HSE06 gives KScO₂ in R3̄m, #166 a volume per atom of 13.7 Å^3/atom.
WC gives NbMoCN in P3m1 a density of states N(E) averaged over approximately E_F ± 0.2 eV of 0.295 states/eV per atom and an average Fermi velocity of 3.422 10⁵ m/s.
r2SCAN gives D023 MgAg3 in I4/mmm a crystal density of 8.29 g/cm^3, a signed distance to the hull of all other phases (positive above) of -11 meV/atom, an E_coh per atom of 2.71 eV atom⁻¹ and a D(E_F) of 0.24 per eV per atom.
When As (grey, trigonal, R-3m) is measured, the density is 5.73 g/cm³ (298 K). r2SCAN gives simple cubic arsenic a crystal density of 6.276 g/cm^3, a mean NN distance of 2.706 Å, a unit cell dimension a of 2.706 Å and a ⟨d⟩ from the As site to its 6 NNs of 2.706 Å.
r2SCAN+U gives KAgNiF₆ in F4̄3m, #216 a largest atomic magnetic moment of 1.47 μ_B and a volume magnetization μ_0M of 0.00 T.
PBEsol gives Li₂PtP in F4̄3m, #216 a net magnetic moment μ of 0.00 Bohr magnetons per atom.
PBE gives BaMg₄Si₃ in P4/mmm, #123 a crystal density of 2.88 g/cm^3, a signed distance to the hull of all other phases (positive above) of -11 meV/atom, an E_coh per atom of 2.98 eV atom⁻¹ and a D(E_F) of 0.18 per eV per atom.
GFN1-xTB (tight binding) predicts that Al2PAs in R-3m has a compression modulus of 88 GPa.
r2SCAN gives LiCaPdH₃ in P6₃/m, #176 a volume per atom of 12.6 Å^3/atom.
r2SCAN gives Ca₁₁Si₄O₁₈S in I4/mmm, #139 a calculated Kane energy parameter of the lowest vertical band-to-band transition of 0.18 eV.
r2SCAN predicts that SrTh₂O₄(O₂) in P6₃/mmc, #194 has a crystal density of 7.93 g/cm^3 and an E_coh per atom of 6.81 eV atom⁻¹.
r2SCAN gives Mo₂AsB in P6̄m2, #187 a room-temperature resistivity of 26.3 uOhm cm.
LDA predicts that SnGeTe₂ in R3̄m, #166 (+3.6% biaxial strain in the (0001) plane) has a minimum optical phonon frequency ω_min at the Γ point (imaginary modes negative) of -73.38 cm⁻¹.
In experiments on MgI2 (P-3m1), the formation enthalpy is -368.5 kJ/mol (powder, 298 K, solution calorimetry). r2SCAN+rVV10 predicts that CdI2-type MgI2 in P-3m1 has a formation energy from the elements of -1.22 eV atom⁻¹.
r2SCAN predicts that Li2Cr2CO2 in R-3m has a crystal density of 4.46 g/cm^3, a signed distance to the hull of all other phases (positive above) of 90 meV/atom and an E_coh per atom of 4.75 eV atom⁻¹.
r2SCAN+rVV10 predicts that ZrICl in Pm, #6 has a formation energy from the elements of -1.49 eV atom⁻¹.